{"compound": "trigonal C7Si", "space_group": "P3m1, No. 156", "method": "DFT-PBE", "calculated minimum direct energy gap [eV]": 3.169}
{"compound": "Ba2CdH6", "space_group": "P-3m1", "method": "hybrid DFT (HSE06)", "total magnetic moment per atom [μB per atom]": 0.00}
{"compound": "L21 Ru2TiSi", "method": "r2SCAN+rVV10", "density ρ [g/cm^3]": 8.78, "energy of cohesion [eV atom⁻¹]": 6.76}
{"compound": "orthorhombic Ag3AsS4", "space_group": "Pmn2_1, No. 31", "method": "r2SCAN+rVV10", "volume [A^3/atom]": 21.8, "measured": "volume = 22.33 Å³/atom (diffraction)"}
{"compound": "tetragonal Li2LaAs2", "space_group": "I4/mmm, No. 139", "method": "DFT-PBE", "density ρ [g/cm^3]": 5.04, "E_hull (compound itself excluded from the hull) [meV per atom]": 84, "energy of cohesion [eV atom⁻¹]": 3.63, "density of states at the Fermi energy [per eV per atom]": 0.49}
{"compound": "cubic BN", "method": "DFT (r2SCAN)", "calculated band-gap energy [eV]": 4.98, "measured": "band gap = 6.4 eV (cubic)"}
{"compound": "monoclinic Li2AlTeI3", "space_group": "Cm, No. 8", "method": "r2SCAN+rVV10", "density ρ [g/cm^3]": 3.91, "E_hull (compound itself excluded from the hull) [meV per atom]": 34, "energy of cohesion [eV atom⁻¹]": 3.00}
{"compound": "orthorhombic CsV2F6", "space_group": "Imma, No. 74", "method": "r2SCAN+rVV10", "density ρ [g/cm^3]": 4.10, "energy of cohesion [eV atom⁻¹]": 5.06, "density of states at the Fermi energy [per eV per atom]": 0.21}
{"compound": "Sc3ZnC", "space_group": "Pm-3m", "method": "DFT-PBEsol", "remark": "without LO-TO splitting", "ω_max(Γ) [1/cm]": 407}
{"compound": "orthorhombic FeTaO4", "space_group": "Cmmm, No. 65", "method": "r2SCAN+U", "density ρ [g/cm^3]": 7.45}
{"compound": "MnV2Br6", "space_group": "Pnn2", "method": "r2SCAN+rVV10", "remark": "the magnetic order is undecided", "maximum local moment m_max [μB]": 4.48, "magnetisation μ_0M [T]": 0.00, "magnetic energy difference ΔE = E_other − E_FM (lowest-energy other order) [meV per magnetic atom]": -97.8}
{"compound": "GeSi4C", "space_group": "Imm2", "system": "(010) surface, 3.6 Å film", "method": "DFT-PBEsol", "E_vac − E_CBM [eV]": 4.22}
{"compound": "hexagonal Zr5Sn3H", "space_group": "P6_3/mcm, No. 193", "method": "DFT (r2SCAN)", "total magnetic moment per atom [μB per atom]": 0.09}
{"compound": "tetragonal ThFe8Al4", "space_group": "I4/mmm, No. 139", "method": "DFT-PBE", "maximum local moment m_max [μB]": 2.29, "magnetisation μ_0M [T]": 1.00, "absolute DOS spin polarization at E_F [%]": 32, "magnetic energy difference ΔE = E_other − E_FM (lowest-energy other order) [meV per magnetic atom]": 102}
{"compound": "rhombohedral GeSi3", "space_group": "R3m, No. 160", "system": "(0001) biaxial strain, ε = -0.75%", "method": "Tersoff (force field)", "lowest ω_opt(Γ) (< 0 if imaginary) [1/cm]": 146.1}
{"compound": "triclinic HfMoO4(SeO3)", "space_group": "P1, No. 1", "method": "an optimally tuned hybrid with spin-orbit coupling", "calculated band-gap energy [eV]": 6.12}